Calculated properties

Task: estimate the r²SCAN result for hexagonal ScYSe2 (space group P63/mmc) (remark: the magnetic order is undecided).
Answer: total magnetic moment per atom 0.21 Bohr magnetons per atom

Q: What does GGA-PBEsol give for trigonal ZnBeS2 (space group P3m1)?
A: The softest optical mode frequency at q = 0 (negative if unstable) is 107.4 1/cm, the mean high-frequency relative permittivity is 5.693, the mean κ_lat (T = 300 K) is 31.64 W m-1 K-1, the in-plane (⊥ c) lattice thermal conductivity at 300 K is 34.38 W m-1 K-1, the c-axis component of the lattice thermal conductivity tensor at 300 K is 26.18 W m-1 K-1 and the average κ_L at 300 K (isotopically pure) is 34.11 W m-1 K-1.

Q: What does r²SCAN give for tetragonal CdTi (space group P4/nmm) ((001) biaxial strain, ε = +3%)?
A: The average DOS within approximately ±0.2 eV of the Fermi level is 0.706 states/eV per atom, the Fermi velocity averaged over the Fermi surface is 3.160 10⁵ m/s, the Drude plasma energy ħω_p averaged over directions is 3.810 eV, the unscreened plasma energy in the basal plane is 3.821 eV, the Drude ħω_p (c-axis component) is 3.789 eV and the mean ρ_0 × λ over crystal directions is 15.21 10⁻¹⁶ Ω m².

Q: What does r²SCAN give for Na2BiAuO4 (space group C2/m)?
A: The shear modulus is 24 GPa and the modulus of elasticity in tension is 63 GPa.

Task: estimate the PBE+D3(BJ) result for an arsenic atom occupying an antimony lattice site (site 1 of 3) in trigonal SbTe (space group P-3m1) (x_As = 4.17%).
Answer: calculated energy separation between the highest filled and lowest empty states 0.017 eV

Task: estimate the r²SCAN+rVV10 result for rhombohedral SnKH3 (space group R3m).
Answer: cell volume per atom 21.0 Å³/atom

Q: What does GGA-PBE give for LiInO2 (space group I41/amd) (+2% biaxial strain in the (001) plane)?
A: The calculated E_gap is 2.05 eV.
As measured, unstrained LiInO2 (tetragonal, I41/amd) has a band gap of 4.0 eV (powder, UV-vis diffuse reflectance).

Task: estimate the PBEsol on HSE06 bands + spin-orbit coupling result for rhombohedral InBPSb (space group R3m) ((0001) biaxial strain, ε = -1.5%).
Answer: 300 K electron mobility averaged over x, y and z 259.3 cm²/Vs, electron mobility at 300 K averaged over directions in the strained plane 213.3 cm²/Vs, μ_e,⊥(300 K) along the strain-plane normal 351.3 cm²/Vs, isotropically averaged hole mobility (T = 300 K) 903.1 cm²/Vs, average μ_h in the strain plane at 300 K 1182 cm²/Vs and μ_p normal to the strained plane at 300 K 345.3 cm²/Vs